First-principles data

| Formula | Space group | System | Theory | Remark | Calculated band gap [eV] | experimental value |
|---|---|---|---|---|---|---|
| CdBeS2 | #33 | - | an optimally tuned hybrid with spin-orbit coupling | - | 4.2 | - |
| AlAsO4 (aluminum orthoarsenate) | #13 | - | an optimally tuned hybrid with spin-orbit coupling | - | 5.8 | - |
| YAuSi | #187 | - | HSE06 | - | 0.0 | - |
| CsK2ReO4 | #82 | - | r2SCAN | - | 2.4 | - |
| SbPO2F6 | #2 | - | HSE06 | - | 6.9 | - |
| Na3LiBe2F8 | P21/c | - | HSE06 | - | 9.6 | - |
| scheelite-type LuVO4 | I41/a | - | HSE06 | - | 4.3 | LuVO4 (I41/amd): band gap 3.87 eV (luminescence excitation spectra) |
| RbMnVO4 | P63 | - | HSE06 | - | 3.8 | - |
| Rb4PrHo3Se8 | #166 | - | HSE06 | 4f levels left out | 2.7 | - |
| HfSn2PtS8 | #156 | (0001) in-plane biaxial strain of +1.2% | B1WC | - | 1.6 | - |
| Cs4Hg2PbSn | Amm2 | - | HSE06 | - | 0.7 | - |
| Ga4SnSe7 | #7 | geometry optimized at the r²SCAN+rVV10 level | r2SCAN with spin-orbit coupling | - | 2.1 | band gap 2.55 eV (monoclinic, single crystal) |
| BaIr2P2 | #139 | - | r2SCAN | - | 0.0 | - |
| Na3LaHo2Se6 | #12 | - | r2SCAN+rVV10 | 4f levels left out | 2.3 | - |
| CdAl4Sb4Se | #160 | -1.2% uniaxial strain parallel to [11-20] | TASK | - | 1.9 | - |
| RbLiPtBr6 | #149 | - | HSE06 | - | 2.8 | - |
| Tl2CuBrCl3 | #65 | - | r2SCAN+U+rVV10 | - | 0.6 | - |
| CdZnGe2As4 | #82 | - | HSE06 with spin-orbit coupling | - | 0.6 | - |
| MgTiN2 | #166 | (0001) in-plane biaxial strain of +3% | mBJ | - | 1.3 | - |
| AuAlSe2 | #84 | - | GW (G0W0 from r2SCAN) | - | 4.2 | - |
| Ba2RuGaO6 | #225 | - | HSE06 | not the ground state | 2.1 | - |
| Ba2MgCdAs4 | I-4m2 | - | PBEsol | - | 0.0 | - |
| MnCo2Al3 | #123 | - | r2SCAN+SOC | - | 0.0 | - |
| Ba0.5Ca0.5MoO4 | I41/a | random alloy | HSE06 | - | 5.2 | - |
| CuIn2F8 | C2/m | - | HSE06 | - | 4.5 | - |
| ZnGa2HfN4 | I-42m | - | evGW0@PBEsol | - | 3.4 | - |
| Sn6SiGe3 | Imm2 | at 2 GPa | HSE06 | - | 0.0 | - |
| TlCuHfS3 | #63 | - | HSE06 | - | 1.8 | - |
| Dy5Ho3N8 | R-3m | - | HSE06 | 4f levels left out | 0.9 | - |
| ordered MgSe0.5Te0.5 | #156 | - | B1WC | - | 2.6 | - |
| hexagonal zinc monosulfide | - | using the r²SCAN-relaxed structure | DD-r2SCANH with spin-orbit coupling | - | 4.0 | band gap 3.91 eV (2H, 2 K, gap at Gamma) |
| Ag2GeS3 | #36 | - | r2SCAN | - | 0.9 | band gap 1.98 eV (optical absorption edge) |